DFT results

Compound & Space group & Case & Method & Result & observed \\
\hline
chalcopyrite copper aluminum diselenide & I-42d & +2% biaxial strain in the (100) plane, other dimensions held & SevenNet-0 (machine-learned potential) & E_strained − E_unstrained 7.365 meV per atom; mean in-plane stress σ_∥ (positive = tensile) 2.547 GPa & - \\
(100) Ga3Co2Ca surface & Cmcm & top layer Ga, then Co & r2SCAN & work function 4.68 eV & - \\
TeSO5 & P-1 & - & r²SCAN+rVV10 & shortest S–O distance 1.43 Å; shortest Te–O distance 1.86 Å & - \\
fcc Ir & Fm-3m & - & PET-OMat-S (machine-learned potential) & isotropic aggregate V_P 5.311 km/s; polycrystalline shear wave velocity 3.122 km/s; Θ_D (elastic) 422.3 K & longitudinal speed of sound 5380 m/s (fcc, 293 K), transverse speed of sound 3.29 km/s (polycrystal), Debye temperature 420 K (calorimetric, limit T to 0 K) \\
Ti2NbGa & Fm-3m & - & HSE06 & calculated energy gap 0.00 eV & - \\
K2HgSiSe4 & I-42m & -1.2% uniaxial strain along [001] & HSE06+BSE & binding energy E_b of the lowest-energy direct exciton 0.493 eV; energy of the first bright exciton 2.439 eV & - \\
GaInMgTe4 & I-4 & at 600 K & r²SCAN+rVV10 & cubic anharmonic force as a percentage of the harmonic force at classical thermal displacements 28; percent of heat-carrying phonon scattering due to four-phonon processes 15; coherence contribution to lattice thermal conductivity in percent 4 & - \\
cotunnite-type calcium hydride & - & at 300 K & r2SCAN & cubic anharmonic force as a percentage of the harmonic force at classical thermal displacements 19; percent of heat-carrying phonon scattering due to four-phonon processes 10; coherence contribution to lattice thermal conductivity in percent 2 & - \\